DFT (r2SCAN) gives CaLaNi [Cmcm] a ρ of 4.46 g/cm3, an E$_{hull}$ (compound itself excluded from the hull) of 1 meV per atom, an atomization energy per atom of 3.73 eV/atom and a density of states at the Fermi level of 0.85 per eV per atom.
r2SCAN+rVV10 predicts that YCu$_3$Sb$_3$ [P4/nmm] has a ρ of 7.71 g/cm3, an E$_{hull}$ (compound itself excluded from the hull) of 27 meV per atom, an atomization energy per atom of 3.97 eV/atom and a density of states at the Fermi level of 0.26 per eV per atom.
DFT (r2SCAN) gives TiNiRuPt [Pmmm] a ρ of 12.4 g/cm3.
DFT (r2SCAN) predicts that Ca$_2$PdZrO$_6$ [P2$_1$/m] has a ρ of 5.10 g/cm3, an E$_{hull}$ (compound itself excluded from the hull) of 24 meV per atom and an atomization energy per atom of 5.72 eV/atom.
In the lab, SiC (P63mc) shows a density of 3.2 g/cm³ (2H wurtzite, single crystal, X-ray density, X-ray diffraction). In the lab, SiC (F-43m) shows a cohesive energy of 6.48 eV per atom (with the zero-point energy taken out). r2SCAN+rVV10 predicts that wurtzite carborundum has a ρ of 3.23 g/cm3, an E$_{hull}$ (compound itself excluded from the hull) of -319 meV per atom and an atomization energy per atom of 6.58 eV/atom.
DFT (r2SCAN) predicts that TmSc$_2$Bi [P4/mmm] has a ρ of 7.68 g/cm3, an E$_{hull}$ (compound itself excluded from the hull) of 167 meV per atom and a density of states at the Fermi level of 0.78 per eV per atom.
r2SCAN+rVV10 gives AgSbSe$_3$ [Pnma] a ρ of 5.73 g/cm3, an E$_{hull}$ (compound itself excluded from the hull) of 108 meV per atom, an atomization energy per atom of 2.90 eV/atom and a density of states at the Fermi level of 0.15 per eV per atom.
In the lab, HfSe2 (P-3m1) shows a density of 7.46 g/cm³. r2SCAN+D4 predicts that 1T-HfSe2 [P-3m1] has a ρ of 7.24 g/cm3 and an E$_{hull}$ (compound itself excluded from the hull) of -222 meV per atom.